Computed values

Formula & Symmetry & Case & Method & Remark & Calculated bandgap energy [eV] & experimental value \\
\hline
rutile vanadium dioxide & P4_2/mnm, #136 & - & optPBE-vdW & - & 0.0 & VO2 (monoclinic, P21/c): band gap 0.7 eV (low-temperature semiconducting phase) \\
trigonal SiGe & P3m1, #156 & under 3 GPa pressure & GLLB-SC & - & 0.8 & Si0.5Ge0.5 (alloy, amorphous): optical gap 1.43 eV (film, hydrogenated a-Si,Ge:H, about 50 at.% Ge, magnetron sputtered, Tauc plot) \\
monoclinic Tl2Ba2S3 & C2/m, #12 & - & HSE06 & - & 1.9 & - \\
Mn2Zr3O8 & P4332 & - & r2SCAN+U & - & 3.9 & - \\
trigonal BiMn2O6 & P-31m, #162 & - & HSE06 & - & 0.0 & - \\
cubic Nb6WSi & Pm-3, #200 & - & HSEsol & - & 0.0 & - \\
orthorhombic Ca2Pt5AuAl4 & Cmmm, #65 & [001] axis strained by +1.5%, remaining dimensions unchanged & WC & - & 0.0 & - \\
rhombohedral Cs4Dy3HoSe8 & R-3m, #166 & - & HSE06 & 4f levels left out & 2.6 & - \\
(110)-oriented tetragonal Mn2Fe3Pd3Ni2 surface & P4mm, #99 & 7.6 Å thick & HSE06 & not the ground state & 0.0 & - \\
tetragonal copper mercury iodide & - & under uniaxial strain of +3% in the [001] direction & r²SCAN & - & 0.8 & Cu2HgI4 (I-42m): band gap 1.96 eV (film, optical measurement) \\
orthorhombic CaYCu3 & Cmcm, #63 & - & r²SCAN & - & 0.0 & - \\
orthorhombic Ce2PuN3 & Immm, #71 & - & HSE06 & - & 0.0 & - \\
tetragonal Cd3SnSe4 & I-42m, #121 & under uniaxial strain of -2% in the [100] direction & HSEsol & - & 1.5 & - \\
orthorhombic Ba2IrCuGa4 & Amm2, #38 & constrained to the Ba2IrCuAl4 lattice & GGA-PBEsol & - & 0.0 & - \\
hexagonal BaGeSi & P-6m2, #187 & - & sX-LDA & - & 0.0 & - \\
orthorhombic Cs2AuCl & Cmcm, #63 & biaxially strained by +1.2% in the (001) plane & DD-r2SCANH & - & 1.8 & - \\
(11-20)-oriented rhombohedral LaAg2Zn surface & R-3m, #166 & 4.6 Å thick & HSE06 & - & 0.0 & - \\
CsCl-type lead(II) selenide & - & - & r2SCAN+rVV10 & - & 0.0 & PbSe (Fm-3m): band gap 0.27 eV (approximate) \\
monoclinic HfVI6 & C2/m, #12 & under biaxial strain of +1.5% in the (0001) plane, other dimensions fixed & LDA & - & 0.5 & - \\
rock-salt lanthanum antimonide & Fm-3m, #225 & - & GGA-PBE & - & 0.0 & band gap 0 eV (NaCl type, a metal, no gap) \\
monoclinic Y2GaN3 & C2/c, #15 & - & r²SCAN & - & 2.0 & - \\
monoclinic Ti3PtSi4 & Pm, #6 & under uniaxial strain of +0.75% in the [001] direction & r²SCAN & - & 0.0 & - \\
AuSeO3 & P-1 & - & HSE06+D3 & - & 2.5 & - \\
MgNi5As4 & I4/mmm & - & r2SCAN+rVV10 & - & 0.0 & - \\
tetragonal NiRhPt2 & I4/mmm, #139 & - & r²SCAN & - & 0.0 & - \\
monoclinic CsRb2MoCl8 & P2/m, #10 & - & HSE06 & - & 0.0 & - \\
monoclinic thorium tellurite & P2_1/c, #14 & - & HSE06 & - & 5.0 & - \\
orthorhombic BaEuSn & Pnma, #62 & - & HSE06 & - & 0.3 & - \\
2H-vanadium ditelluride & - & - & r2SCAN+rVV10 & - & 0.0 & - \\
rock-salt LaN & Fm-3m & at 6 GPa & GGA-PBEsol & - & 0.0 & - \\
defect chalcopyrite CdAl2Te4 & - & - & DD-RSH-CAM & - & 2.7 & - \\
trigonal La2WO5(O2) & P3, #143 & - & r2SCAN+rVV10 & - & 2.8 & - \\